Simulation summary

When CsNiO3 (space group P6_3/mmc, #194) is calculated with r²SCAN, the cell volume per atom is 16.7 Å³ per atom.
When zinc-blende GaSb (space group F-43m) (-2.4% biaxial strain in the (001) plane) is calculated with PET-MAD-S 1.6 (machine-learned potential), the cell volume per atom is 28.2 Å³ per atom.
When BaAgSb (P63/mmc) is measured, the volume is 30.99 Å³/atom (diffraction). When BaAgSb (space group P6_3/mmc, #194) is calculated with GGA-PBE, the cell volume per atom is 32.2 Å³ per atom.
We ran optB88-vdW on fluorite-type SnO2 (space group Fm-3m, #225) (remark: doubtful) and found that its DOS near EF (about ±0.2 eV) is 0.015 states/eV per atom.
When Hf9Se (space group P-6m2, #187) is calculated with r²SCAN, the enthalpy of formation is -0.24 eV atom⁻¹.
We ran PW91 on ZrSiC2 (space group P3m1, #156) (uniaxial strain ε = +1.2% along [11-20]) (remark: doubtful) and found that its me* is 0.27 m0.
When HIO (space group Pnma) is calculated with r²SCAN+D4, the ρ is 3.71 g/cm³ and the decomposition energy (negative if stable) is 103 meV/atom.
When LiNbO3-type FeScO3 (space group R3c) is calculated with r²SCAN+U, the cell volume per atom is 10.9 Å³ per atom.
We ran HSEsol on KHgAs (space group P6_3/mmc, #194) and found that its net magnetic moment μ is 0.00 Bohr magnetons per atom.
When NaBeAs (space group F-43m, #216) is calculated with GGA-PBE, the B0 is 57 GPa.
In the lab, unstrained PtS (P42/mmc) shows a volume of 18.36 Å³/atom (diffraction). We ran r²SCAN+rVV10 on cooperite (PtS) (biaxially strained by -3% in the (001) plane) and found that its cell volume per atom is 17.9 Å³ per atom.
In the lab, SrTiN2 (P4/nmm) shows a band gap of 1.63 eV (polycrystal, optical absorption edge). When SrTiN2 (space group I-42d, #122) is calculated with r²SCANh, the computed E_gap is 3.59 eV.